r2SCAN run on monoclinic Zn2Pd3Sc4 (C2/m, monoclinic) finished: energy above hull = 93 meV/atom, cohesive energy = 4.14 eV/atom, states at Fermi level = 0.56 per eV per atom, unenhanced Sommerfeld coefficient = 11.97 mJ/(mol K²), density = 6.51 g/cm³
r²SCAN+rVV10 run on rhombohedral Bi (R-3m) finished: density at 300 K = 9.66 g/cm³, static bulk modulus = 31 GPa, bulk modulus at 0 K = 31 GPa, bulk modulus at 300 K = 28 GPa, heat capacity at constant pressure at 300 K = 25.0 J/(mol K), specific heat at 300 K = 0.120 J/(g K); vs experimental value: density 9.747 g/cm³ (at STP), bulk modulus 31.3 GPa (293 K), heat capacity 25.5 J/(mol K) (near room temperature)
r2SCAN run on tetragonal Zn5Zr2Sc (I4/mmm, tetragonal) finished: energy above hull = 64 meV/atom, cohesive energy = 3.16 eV/atom, states at Fermi level = 0.46 per eV per atom, unenhanced Sommerfeld coefficient = 8.64 mJ/(mol K²), density = 6.76 g/cm³
r2SCAN run on tetragonal Ga2ZrSc2 (P4/mbm, tetragonal) finished: energy above hull = 94 meV/atom, cohesive energy = 4.43 eV/atom, states at Fermi level = 0.82 per eV per atom, unenhanced Sommerfeld coefficient = 9.65 mJ/(mol K²), density = 5.27 g/cm³
r2SCAN run on tetragonal ZnNi7Ca2As3 (I-4m2, tetragonal) finished: energy above hull = 28 meV/atom, cohesive energy = 4.12 eV/atom, states at Fermi level = 0.55 per eV per atom, unenhanced Sommerfeld coefficient = 16.9 mJ/(mol K²), density = 6.72 g/cm³
PBEsol+DMFT run on rhombohedral Ru(0001) surface (R-3m, rhombohedral), t_film = 4.3 Å finished: electronic heat capacity coefficient γ = 3.130 mJ/(mol K²)
r2SCAN run on cubic InCuPtMg (F-43m, cubic) finished: energy above hull = 63 meV/atom, cohesive energy = 3.88 eV/atom, states at Fermi level = 0.28 per eV per atom, unenhanced Sommerfeld coefficient = 2.60 mJ/(mol K²), density = 10.18 g/cm³, formation energy with spin-orbit coupling = -0.439 eV/atom
PBEsol+DMFT run on cubic GaCo4Y (F-43m, cubic), -3% uniaxial deformation along [001], cell otherwise fixed finished: electronic heat capacity coefficient γ = 75.66 mJ/(mol K²)
r²SCAN+rVV10 run on monoclinic ScAgBaTe3 (P21/m, monoclinic) finished: isochoric heat capacity (50 K) = 78.0 J/(mol K), isochoric heat capacity (100 K) = 121.8 J/(mol K), isochoric heat capacity (200 K) = 141.6 J/(mol K), isochoric heat capacity (298 K) = 145.8 J/(mol K), isochoric heat capacity (600 K) = 148.8 J/(mol K), isochoric heat capacity (1000 K) = 149.4 J/(mol K)
PET-OMAD-S (machine-learned potential) run on tetragonal AlRh2Mg (P4/mmm, tetragonal) finished: entropy at 298.15 K = 105.28 J/(mol K)
r2SCAN run on Sr3Ac2N4 (C2/m) finished: energy above hull = 49 meV/atom, cohesive energy = 4.41 eV/atom, states at Fermi level = 0.18 per eV per atom, unenhanced Sommerfeld coefficient = 3.87 mJ/(mol K²), density = 6.39 g/cm³, formation energy with spin-orbit coupling = -0.914 eV/atom
r²SCAN+rVV10 run on hexagonal LaS (P63/mmc, hexagonal) finished: energy above hull = 65 meV/atom, cohesive energy = 6.05 eV/atom, states at Fermi level = 0.20 per eV per atom, unenhanced Sommerfeld coefficient = 0.92 mJ/(mol K²), density = 5.55 g/cm³; vs experimental value: LaS (Fm-3m): cohesive energy 281 kcal/mol (298 K), Sommerfeld coefficient 3.28 mJ/(mol K²); LaS (cubic, Fm-3m): density 5.75 g/cm³
r2SCAN run on ZrTiZn4 (F-43m) finished: energy above hull = 0.0 meV/atom, cohesive energy = 3.05 eV/atom, states at Fermi level = 0.37 per eV per atom, unenhanced Sommerfeld coefficient = 5.22 mJ/(mol K²), density = 7.07 g/cm³
PBEsol+DMFT run on C16 Zr2Ni (I4/mcm) finished: electronic heat capacity coefficient γ = 7.836 mJ/(mol K²); vs experimental value: Sommerfeld coefficient 18 mJ/(mol K²) (at a low temperature, by calorimetry)
r2SCAN run on tetragonal InNi2Lu2 (P4/mbm, tetragonal) finished: energy above hull = 28 meV/atom, cohesive energy = 4.60 eV/atom, states at Fermi level = 0.53 per eV per atom, unenhanced Sommerfeld coefficient = 6.25 mJ/(mol K²), density = 10.42 g/cm³
r2SCAN run on monoclinic RhFeSb6 (C2/m, monoclinic) finished: energy above hull = 26 meV/atom, cohesive energy = 3.37 eV/atom, states at Fermi level = 0.05 per eV per atom, unenhanced Sommerfeld coefficient = 0.88 mJ/(mol K²), density = 7.46 g/cm³, formation energy with spin-orbit coupling = -0.191 eV/atom